First-principles data

PBEsol, quasi-harmonic to first order, at constant pressure, with the electrons' part, if any gives sulvanite-type Cu3TaS4 in P-43m a molar heat capacity C_p at room temperature using the PBEsol functional of 182.4 J/(mol K).
r2SCAN+rVV10, harmonic predicts that RbAgS in P63/mmc has an upper-to-lower edge frequency ratio of the lowest phonon band gap (r2SCAN, 1 if no gap) of 1.16, a zero-point energy (r2SCAN) of 22.6 meV per atom and an entropy of lattice vibrations at 298 K at the r2SCAN level of 129.0 J/(mol K).
PET-OMAD-S (machine-learned potential) predicts that CsCl-type TiOs has a mean linear expansion coefficient α at room temperature of 7.004 ppm/°C, a Grüneisen γ(300 K) of 1.853, a C_p(300 K) of 46.34 J/(mol K) and an entropy at 298.15 K of 57.40 J/(mol K).
GGA-PBEsol gives SrPd2P2 in I4/mmm a min. optical phonon freq. at Γ (imag. as negative) of 90.09 cm-1, a mean linear expansion coefficient α at room temperature of 15.23 ppm/°C, a Grüneisen γ(300 K) of 2.368, a C_p(300 K) of 121.65 J/(mol K) and an entropy at 298.15 K of 172.55 J/(mol K).
a learned potential, quasi-harmonic to first order, at constant pressure, on a structure that the potential relaxed and DFT didn't gives Cu3Sn in Pmmn a constant-pressure heat capacity at room temperature from a machine-learning potential of 100.0 J/(mol K). In the lab, it shows a heat capacity of 101 J/(mol K) (orthorhombic Cu3Ti type).
PET-OMAD-S (machine-learned potential) gives NaYS2 in R-3m a mean linear expansion coefficient α at room temperature of 24.00 ppm/°C, a Grüneisen γ(300 K) of 1.981, a C_p(300 K) of 97.04 J/(mol K) and an entropy at 298.15 K of 123.32 J/(mol K).
PBEsol+DMFT at 600 K with a fixed double counting gives Ti5SiBi2 in I4/mcm (double counting: fixed, kelvin: 600) a spectral weight on magnetic ions normalised to the total at the poorer edge of the DMFT energy gap, assigned 0 if there is no gap or a broad band sets it of 0.0 % and an electronic heat capacity coefficient by DMFT of 21.6 mJ/(mol K²).
a learned potential, harmonic, at constant volume, on a structure that the potential relaxed and DFT didn't predicts that ordered BaZr0.5Ti0.5O3 in Fm-3m has a lattice specific heat C_v at 298 K (harmonic phonons, ML potential) of 102.0 J/(mol K).
PET-OMAD-S (machine-learned potential) predicts that akimotoite (MgSiO3) in R-3 (under 3 GPa) has an entropy at 298.15 K of 53.80 J/(mol K). When MgSiO3 (akimotoite, R-3) at ambient pressure is measured, the standard entropy is 54.013 J/(mol K) (298 K).
GGA-PBEsol predicts that In2AlP3 in Imm2 has a min. optical phonon freq. at Γ (imag. as negative) of 66.76 cm-1, a mean linear expansion coefficient α at room temperature of 3.864 ppm/°C, a Grüneisen γ(300 K) of 0.547, a C_p(300 K) of 132.12 J/(mol K) and an entropy at 298.15 K of 171.54 J/(mol K).
GGA-PBEsol gives K4H3F in Pm-3m (remark: doubtful) a mean linear expansion coefficient α at room temperature of 37.99 ppm/°C, a Grüneisen γ(300 K) of 1.375, a C_p(300 K) of 164.16 J/(mol K) and an entropy at 298.15 K of 218.64 J/(mol K).
PET-OMAD-S (machine-learned potential) gives ordered In0.25Ga0.5Al0.25P in P-4m2 a min. optical phonon freq. at Γ (imag. as negative) of 62.49 cm-1, a mean linear expansion coefficient α at room temperature of 4.413 ppm/°C, a Grüneisen γ(300 K) of 0.589, a C_p(300 K) of 43.84 J/(mol K) and an entropy at 298.15 K of 54.52 J/(mol K).
a learned potential, harmonic, on a structure that the potential relaxed and DFT didn't gives YNi2Zn3 in P6/mmm (element: Y) an edge ratio ν_high/ν_low of the lowest-lying vibrational band gap predicted by an ML potential (1 for a gapless spectrum) of 1, a zero-point energy from a machine-learned potential of 28.9 meV per atom, a MLIP vibrational entropy S_vib at 298 K of 205.8 J/(mol K), an average vibrational frequency of Y from a machine-learning potential of 129 cm-1 and an rms displacement of Y along one axis at 298 K from a machine-learned potential of 0.080 Å.
GGA-PBEsol predicts that diamond cubic Si in Fd-3m has a Grüneisen γ(300 K) of 0.412, a C_p(300 K) of 19.98 J/(mol K) and an entropy at 298.15 K of 19.55 J/(mol K). Experimentally, it has a Grüneisen parameter of 0.44 (298 K, heat capacity taken from Debye model, expansion and bulk modulus), a heat capacity of 19.7 J/(mol K) (cubic, 300 K) and a standard entropy of 18.7 J/(mol K) (298.2 K, heat capacity integration).
PET-OMAD-S (machine-learned potential) gives AlBAs2 in R3m a min. optical phonon freq. at Γ (imag. as negative) of 82.14 cm-1, a mean linear expansion coefficient α at room temperature of 4.894 ppm/°C, a linear thermal expansion coefficient perpendicular to the c axis at room temperature of 9.059 ppm/°C, a c-axis coefficient of thermal expansion (CTE) at room temperature of -3.436 ppm/°C, a Grüneisen γ(300 K) of 0.658 and a C_p(300 K) of 82.28 J/(mol K).
PET-OMAD-S (machine-learned potential) gives Sc2AsP in P4/mmm a mean linear expansion coefficient α at room temperature of 10.17 ppm/°C, a Grüneisen γ(300 K) of 1.376, a C_p(300 K) of 92.04 J/(mol K) and an entropy at 298.15 K of 107.48 J/(mol K).
PET-OMAD-S (machine-learned potential) predicts that Li2AuGe in F-43m has a min. optical phonon freq. at Γ (imag. as negative) of 126.1 cm-1, a mean linear expansion coefficient α at room temperature of 21.75 ppm/°C, a Grüneisen γ(300 K) of 1.796, a C_p(300 K) of 92.24 J/(mol K) and an entropy at 298.15 K of 124.80 J/(mol K).
GGA-PBEsol gives BInN2 in I-42d a min. optical phonon freq. at Γ (imag. as negative) of 180.0 cm-1, a ⟨ε_∞⟩ of 7.061, a mean linear expansion coefficient α at room temperature of 3.620 ppm/°C, a Grüneisen γ(300 K) of 0.928, a C_p(300 K) of 60.28 J/(mol K) and an entropy at 298.15 K of 52.20 J/(mol K).
GGA-PBEsol gives LiI in Fm-3m a mean linear expansion coefficient α at room temperature of 45.53 ppm/°C, a Grüneisen γ(300 K) of 2.011, a C_p(300 K) of 51.74 J/(mol K) and an entropy at 298.15 K of 82.70 J/(mol K). When it is measured, the linear thermal expansion coefficient is 59.3 10⁻⁶/K (298 K), the Grüneisen parameter is 2.26 (rock salt, single crystal, 295 K, thermodynamic), the heat capacity is 51 J/(mol K) (298 K) and the standard entropy is 86.78 J/(mol K) (298.15 K).
a learned potential, quasi-harmonic to first order, at constant pressure, on a structure that the potential relaxed and DFT didn't gives DyPd2Cd in Fm-3m a constant-pressure heat capacity at room temperature from a machine-learning potential of 100.4 J/(mol K).
r2SCAN+rVV10, harmonic gives Al(OH)3 in R3c a zero-point energy (r2SCAN) of 185.9 meV per atom, an entropy of lattice vibrations at 298 K at the r2SCAN level of 66.5 J/(mol K) and a harmonic heat capacity C_V at 298 K (r2SCAN) of 87.5 J/(mol K). Experiment gives Al(OH)3 (P21/c) a heat capacity of 93.1 J/(mol K) (298.15 K, calorimetry). Experiment gives Al(OH)3 (phase not stated) a standard entropy of 71 J/(mol K) (298 K).
PET-OMAD, harmonic (on a structure that the potential relaxed and DFT didn't) gives Tl2BaSe4 in I422 (element: Ba) an edge ratio ν_high/ν_low of the lowest-lying vibrational band gap predicted by an ML potential (1 for a gapless spectrum) of 1.19, a zero-point energy from a machine-learned potential of 18.8 meV per atom, a MLIP vibrational entropy S_vib at 298 K of 333.2 J/(mol K), a lattice specific heat C_v at 298 K (harmonic phonons, ML potential) of 170.1 J/(mol K), an average vibrational frequency of Ba from a machine-learning potential of 73 cm-1 and an rms displacement of Ba along one axis at 298 K from a machine-learned potential of 0.134 Å.
GGA-PBEsol predicts that MgGeN2 in R-3m has a C_p(300 K) of 74.04 J/(mol K), an entropy at 298.15 K of 58.56 J/(mol K), an orientationally averaged refractive index in the long-wavelength limit of 2.509 and a signed birefringence (n_ε − n_ω) of -0.198.
GGA-PBEsol predicts that B20 CoSi in P213 (at 1.5 GPa) has a min. optical phonon freq. at Γ (imag. as negative) of 206.4 cm-1, a mean linear expansion coefficient α at room temperature of 7.973 ppm/°C, a Grüneisen γ(300 K) of 1.797, a C_p(300 K) of 42.50 J/(mol K) and an entropy at 298.15 K of 39.70 J/(mol K). Measurements on CoSi (P213) at ambient pressure find a linear thermal expansion coefficient of 10.6 10⁻⁶/K (300 to 1073 K), a heat capacity of 10.6 cal/(mol K) (293 K) and a standard entropy of 10.3 cal/(mol K) (single crystal, 298 K).
PET-OMAD, anharmonic (SCPH), at 300 K (on a structure that the potential relaxed and DFT didn't) predicts that Cs2NaBi in P63/mmc (temperature: 300) has a volume at room temperature from SCPH with a machine-learned potential of 47.59 Å³ per atom and a SCPH vibrational entropy S_vib at room temperature (MLIP) of 229.2 J/(mol K).
PBEsol, harmonic predicts that Sm2B3C2 in Cmmm has a ratio of upper to lower edge frequency of the lowest phonon band gap (PBEsol, 1 if no gap) of 1.3, a PBEsol zero-point energy of 85.6 meV per atom, a PBEsol vibrational entropy S_vib at 298 K of 123.2 J/(mol K) and an isochoric heat capacity at T = 298 K from harmonic lattice dynamics (DFT-PBEsol) of 121.1 J/(mol K).
GGA-PBEsol gives Sr4SeS3 in Pm-3m a ⟨ε_∞⟩ of 5.004, a mean linear expansion coefficient α at room temperature of 13.88 ppm/°C, a Grüneisen γ(300 K) of 1.477, a C_p(300 K) of 194.08 J/(mol K), an entropy at 298.15 K of 285.76 J/(mol K) and an orientationally averaged refractive index in the long-wavelength limit of 2.237.
PET-OMAD-S (machine-learned potential) predicts that NaCl (under 4 GPa) has a mean linear expansion coefficient α at room temperature of 23.07 ppm/°C, a Grüneisen γ(300 K) of 1.513, a C_p(300 K) of 48.34 J/(mol K) and an entropy at 298.15 K of 63.66 J/(mol K). In experiments on NaCl (Fm-3m) at ambient pressure, the Grüneisen parameter is 1.55 (at normal volume (V/V0 = 1)), the heat capacity is 50.5 J/(mol K) (298.15 K, evaluated compilation) and the standard entropy is 17.2 cal/(mol K) (298 K, heat capacity integration). In experiments on NaCl (cubic, Fm-3m) at ambient pressure, the linear thermal expansion coefficient is 40 10⁻⁶/K (single crystal, 298 K).
PET-OMAD-S (machine-learned potential) predicts that Ta in Im-3m (under 16 GPa) has a mean linear expansion coefficient α at room temperature of 6.926 ppm/°C, a Grüneisen γ(300 K) of 1.990, a C_p(300 K) of 24.42 J/(mol K) and an entropy at 298.15 K of 39.54 J/(mol K). In the lab, Ta (Im-3m) at ambient pressure shows a Grüneisen parameter of 1.75 (from cV/beta extrapolated to 0 K), a heat capacity of 25 J/(mol K) (293 K, listed as c_v) and a standard entropy of 41.5 J/(mol K) (298.15 K, evaluated compilation). In the lab, Ta (body-centered cubic, Im-3m) at ambient pressure shows a linear thermal expansion coefficient of 6.5 10⁻⁶/K.
GGA-PBEsol predicts that ordered KBr0.75Cl0.25 in Pm-3m has a mean linear expansion coefficient α at room temperature of 40.97 ppm/°C, a Grüneisen γ(300 K) of 1.658, a C_p(300 K) of 51.96 J/(mol K) and an entropy at 298.15 K of 93.80 J/(mol K).
GGA-PBEsol gives zinc-blende CdSe a mean linear expansion coefficient α at room temperature of 3.823 ppm/°C, a Grüneisen γ(300 K) of 0.426, a C_p(300 K) of 48.18 J/(mol K) and an entropy at 298.15 K of 86.06 J/(mol K). When CdSe (P63mc) is measured, the linear thermal expansion coefficient is 3.8 10⁻⁶/K (300 K), the heat capacity is 48.2 J/(mol K) and the standard entropy is 80.3 J/(mol K) (298 K).
GGA-PBEsol gives Ba2PI in R-3m a min. optical phonon freq. at Γ (imag. as negative) of 57.71 cm-1, a mean linear expansion coefficient α at room temperature of 17.13 ppm/°C, a Grüneisen γ(300 K) of 1.413, a C_p(300 K) of 99.40 J/(mol K) and an entropy at 298.15 K of 187.08 J/(mol K).